Calculated properties

Q: What does HSE06 give for W (space group Im-3m)?
A: The V/N is 16 Å³/atom.
Experiment gives it a volume of 15.85 Å³/atom (298 K, diffraction).

Task: estimate the MS1 result for CsIrS2 (space group P63/mmc, hexagonal) (remark: doubtful: it includes the strain energy of another functional's geometry).
Answer: formation energy -0.6 eV/atom